DFT results

| compound | space group | case | experiment | theory | result |
|---|---|---|---|---|---|
| orthorhombic phosphorus oxynitride | I2₁2₁2₁ | - | PON (alloy, I-42d): formation enthalpy = -371.7 kJ/mol (298 K, high-temperature solution calorimetry in sodium molybdate melt) | r2SCAN meta-GGA | formation energy per atom -1.28 eV per atom |
| tetragonal rubidium lithium lanthanum hydride Rb₂LiLaH₅ | P4/nmm | - | - | DFT (PBE) | volume 18.2 Å³ per atom |
| hexagonal Na3Sb | P63/mmc | -1% biaxial strain in the (0001) plane | unstrained Na3Sb (P63/mmc): volume = 29.48 Å³/atom (diffraction) | DFT (PBEsol) | volume 28.2 Å³ per atom |
| vanadyl molybdate | - | free-standing 2D crystal, uniaxially strained in-plane by +1%, normal to a shortest lattice vector | - | DFT (PBEsol) | density of states N(E) averaged over approximately EF ± 0.2 eV 0.223 states/eV per atom; spin polarisation near the Fermi level 25.36 %; energy relative to the unstrained structure 0.406 meV per atom; in-plane uniaxial stress (+ tensile, − compressive) 0.551 N/m |
| hexagonal Ag-Al compound AgAl | P6₃/mmc | - | - | rev-vdW-DF2 | density of states N(E) averaged over approximately EF ± 0.2 eV 0.302 states/eV per atom; average Fermi velocity 9.792 10⁵ m/s |
| rhombohedral magnesium hexafluorozirconate | R3̄ | - | - | r2SCAN+rVV10 | ρ 3.49 g/cc; cohesive energy 5.63 eV per atom |
| cubic silicon dicarbodiimide | Pn3̄m | - | - | r2SCAN meta-GGA | ρ 1.23 g/cc; energy relative to competing phases 222 meV per atom; cohesive energy 5.79 eV per atom |
| trigonal Ti₂RuC₂N | P3̄m1 | - | - | PET-OMat-S (machine-learned potential) | formation energy per atom -0.64 eV per atom |